DFT results

According to HSE06 hybrid DFT, Mg2BiO4 (space group C2/m, No. 12) has a highest zone-centre vibrational wavenumber from HSE06, excluding the LO shift of 600 cm^-1, a band strength A of the most intense infrared absorption with the HSE06 hybrid functional of 1136 km/mol per formula unit, a total IR intensity per unit volume (HSE06) of 54.74 km/mol per Å³, a HSE06 IR intensity ratio I_max/ΣI of 23 % and a position of the strongest IR peak (HSE06) of 228 cm^-1.
In experiments on NiBa2TeO6 (R-3m), the highest zone-centre phonon is 750.7 cm⁻¹ (powder, Raman at ambient conditions). At the HSE06 hybrid DFT level, NiBa2TeO6 (space group P-3m1, No. 164) shows a highest zone-centre vibrational wavenumber from HSE06, excluding the LO shift of 761 cm^-1, a band strength A of the most intense infrared absorption with the HSE06 hybrid functional of 1134 km/mol per formula unit, a total IR intensity per unit volume (HSE06) of 48.53 km/mol per Å³, a HSE06 IR intensity ratio I_max/ΣI of 17 % and a position of the strongest IR peak (HSE06) of 633 cm^-1.